{"compound": "ThAl2", "space_group": "#194", "measured": "ThAl2 (P6/mmm): volume 23.13 Å³/atom (diffraction)", "method": "r²SCAN", "cell volume per atom [A^3/atom]": 21.6}
{"compound": "SrPd3P", "space_group": "P4mm", "method": "r²SCAN", "cell volume per atom [A^3/atom]": 18.9}
{"compound": "BaSrScNbO6", "space_group": "#216", "method": "HSE06", "cell volume per atom [A^3/atom]": 13.5}
{"compound": "Hf2N2S", "space_group": "#164", "system": "12 GPa", "method": "PBEsol", "cell volume per atom [A^3/atom]": 13.1}
{"compound": "Ba7Sr", "space_group": "Fm-3m", "method": "PBEsol", "cell volume per atom [A^3/atom]": 57.7}
{"compound": "Be2MoI2Cl5", "space_group": "Pma2", "method": "r2SCAN+U", "cell volume per atom [A^3/atom]": 31.1}
{"compound": "TiWC", "space_group": "#160", "method": "r2SCAN+rVV10", "cell volume per atom [A^3/atom]": 12.5}
{"compound": "octalithium silicate (Li8SiO6)", "space_group": "#185", "measured": "volume 9.03 Å³/atom (diffraction)", "method": "r²SCAN", "cell volume per atom [A^3/atom]": 8.9}
{"compound": "Lu2ScSe4", "space_group": "Cmmm", "method": "r2SCAN+rVV10", "cell volume per atom [A^3/atom]": 24.2}
{"compound": "Heusler Pd2TiAl", "method": "r²SCAN", "cell volume per atom [A^3/atom]": 15.0}
{"compound": "B-niobium pentoxide", "measured": "volume 11.91 Å³/atom (diffraction)", "method": "PBEsol", "cell volume per atom [A^3/atom]": 12.0}
{"compound": "bismuth (Bi)", "space_group": "#194", "measured": "Bi (R-3m): volume 34.99 Å³/atom (4 K, diffraction)", "method": "PBE", "cell volume per atom [A^3/atom]": 31.6}